K2AgIn3Se6 (space group #15) by rev-vdW-DF2 → lattice constant a 11.743 Å, lattice constant b 11.735 Å, lattice constant c 21.406 Å, cell angle β 98.24 degrees
calcite-type gallium orthoborate (space group #167) by r2SCANh → lattice constant a 4.559 Å, lattice constant c 14.159 Å; vs measured: a = 4.566, c = 14.176 Å (100 K, diffraction)
rocksalt baria, pressurized to 8 GPa by r²SCAN → lattice constant a 5.386 Å, density 6.517 g/cm³, mean distance to the nearest neighbour 2.693 Å, shortest distance from Ba to its first shell of neighbours 2.693 Å, longest distance from Ba to its first shell of neighbours 2.693 Å, change in volume -8.290 %; vs measured: BaO (Fm-3m) at ambient pressure: a = 5.52 Å, density = 5.992 g/cm³
Ti2CN (space group P-1), O substituting for C (site 1 of 2), 1 in 6 by r²SCAN → lattice constant a 3.025 Å, lattice constant b 5.237 Å, lattice constant c 7.990 Å, mean distance from the doped site to its 6 nearest neighbours 2.198 Å, change in volume per atom -0.243 %
MgCu2-type ScNi2 by r2SCAN+D3 → lattice constant a 6.809 Å; vs measured: a = 6.926 Å (diffraction)
Fe3Al2Si3O12 (space group Ia-3d) by PBE0 → lattice constant a 11.526 Å; vs measured: a = 11.522 Å (almandine (garnet))
V2Ta3Nb2C7 (space group #160) by r²SCAN → lattice constant a 3.117 Å, lattice constant c 52.86 Å, density 10.24 g/cm³, mean distance to the nearest neighbour 2.180 Å
Ba4Mg4AsP3O2 (space group #38), -1.5% (010) biaxial strain by HSE → lattice constant a 6.059 Å, lattice constant b 6.161 Å, lattice constant c 16.48 Å, density 4.568 g/cm³, mean distance to the nearest neighbour 2.511 Å, shortest distance from O to its first shell of neighbours 2.160 Å
Ba2BiFeS5 (space group #62) by PBE+U → lattice constant a 12.260 Å, lattice constant b 8.914 Å, lattice constant c 9.102 Å; vs measured: a = 12.121, b = 8.913, c = 8.837 Å (293 K, diffraction, on the paper's own axes)
Sr2AlBiO6 (space group #87) by GGA-PBEsol → lattice constant a 5.554 Å, lattice constant c 8.090 Å, density 6.750 g/cm³, mean distance to the nearest neighbour 2.068 Å
L12 TiRh3, Pd on the Rh site, 1-in-24 replacement by r²SCAN → lattice constant a 3.823 Å, mean distance from the doped site to its 12 nearest neighbours 2.720 Å, change in volume per atom 0.205 %
LaOs4Sb12 (space group #204) by HSEsol → lattice constant a 9.245 Å; vs measured: a = 9.309 Å (filled skutterudite, powder X-ray diffraction)
AgCu2Cl4 (space group #111), pressurized to 4 GPa by r²SCAN → lattice constant a 5.112 Å, lattice constant c 5.543 Å, density 4.319 g/cm³, mean distance to the nearest neighbour 2.283 Å, shortest distance from Cl to its first shell of neighbours 2.251 Å, longest distance from Cl to its first shell of neighbours 2.472 Å
Cd3Hg4Te7 (space group Cm), Ag substituting for Hg (site 2 of 4), 1 in 8 by r²SCAN → lattice constant a 33.17 Å, lattice constant b 4.639 Å, lattice constant c 6.495 Å, mean distance from the doped site to its 4 nearest neighbours 2.763 Å, change in volume per atom -1.089 %
Zr4NiSi4 (space group #12) by r²SCAN → lattice constant a 9.851 Å, lattice constant b 3.735 Å, lattice constant c 8.628 Å, density 5.921 g/cm³, mean distance to the nearest neighbour 2.527 Å, β of the conventional cell 108.8 °
LaNi2Ge (space group Cmcm), -1.6% biaxial strain in the (001) plane by r²SCAN → lattice constant a 4.016 Å, lattice constant b 17.07 Å, lattice constant c 4.114 Å, density 7.744 g/cm³, mean distance to the nearest neighbour 2.542 Å, shortest distance from Ge to its first shell of neighbours 2.340 Å
L10 MnPd (space group P4/mmm) by r²SCAN → lattice constant a 3.189 Å, lattice constant c 2.952 Å, density 8.926 g/cm³, mean distance to the nearest neighbour 2.695 Å, shortest distance from Mn to its first shell of neighbours 2.695 Å, longest distance from Mn to its first shell of neighbours 3.189 Å; vs measured: a = 2.877, c = 3.585 Å (diffraction)
CrB-type vanadium monoboride, -4.5% uniaxial deformation along [010] by r²SCAN → lattice constant a 3.067 Å, lattice constant b 7.651 Å, lattice constant c 2.968 Å, density 5.888 g/cm³, mean distance to the nearest neighbour 1.996 Å, shortest distance from V to its first shell of neighbours 2.212 Å; vs measured: VB (Cmcm): a = 3.1, b = 8.17, c = 2.98 Å (diffraction, on the paper's own axes); unstrained VB (Cmcm): density = 5.62 g/cm³ (X-ray density)
ordered Sc0.25In0.375Ga0.375N (space group #156) by HSE → lattice constant a 3.397 Å, lattice constant c 21.82 Å, density 5.752 g/cm³, mean distance to the nearest neighbour 2.028 Å
GeSi2 (space group #74), -3% (001) biaxial strain by GGA-PBEsol → lattice constant a 3.780 Å, lattice constant b 11.32 Å, lattice constant c 5.626 Å, density 3.553 g/cm³, mean distance to the nearest neighbour 2.339 Å, shortest distance from Si to its first shell of neighbours 2.323 Å
Ti2WC2 (space group #160), Mo on the W site, 14.3% Mo substitution by r²SCAN → lattice constant a 3.034 Å, lattice constant c 21.82 Å, mean distance from the doped site to its 3 nearest neighbours 2.115 Å, change in volume per atom 0.058 %
Li2ZnSnSe4 (space group #7) by BEEF-vdW → lattice constant a 6.835 Å, lattice constant b 7.172 Å, lattice constant c 10.857 Å, cell angle β 128.95 degrees; vs measured: a = 6.685, b = 7.03 Å (single crystal, 296 K, single-crystal X-ray diffraction, on the paper's own axes)
Sr2HgSn (space group #225) by r²SCAN → lattice constant a 8.051 Å, density 6.295 g/cm³, mean distance to the nearest neighbour 3.486 Å
Sn3S4Te2 (space group #156), +1% (0001) biaxial strain by r2SCAN+D3(BJ) → lattice constant a 3.833 Å, lattice constant c 18.55 Å, density 5.201 g/cm³, mean distance to the nearest neighbour 2.685 Å, shortest distance from Te to its first shell of neighbours 2.882 Å, longest distance from Te to its first shell of neighbours 2.888 Å